DFT results

Within DSH, a neutral Pb interstitial in PbGe2F6 [C2/m] (36-atom cell) (remark: doubtful) is found to have a calculated widest gap in the density of states around E_F of 2.362 eV. Tin on the aluminum site (next to 2 As and 2 Se) in CuAl3As2Se2 [P-4m2] (site fraction 1/12) was studied in mBEEF, where its calculated widest gap in the density of states around E_F equals 0.274 eV and its calculated energy of the lowest unoccupied state relative to the highest occupied state equals 0.000 eV. A neutral selenium-on-tellurium antisite (next to 1 Cd and 3 Hg) in Cd2Hg4Se3Te3 [Cm] (simulation box of 36 atoms) was studied in HSE06, where its calculated widest gap in the density of states around E_F equals 0.236 eV and its calculated energy of the lowest unoccupied state relative to the highest occupied state equals 0.236 eV. Within HSE06, MgO2 [Pa-3] is found to have a calculated widest gap in the density of states around E_F of 6.558 eV and a calculated energy of the lowest unoccupied state relative to the highest occupied state of 6.558 eV. In the lab, MgO2 (Pa-3) shows an optical gap of 4.41 eV (nanostructure, UV-Vis absorption).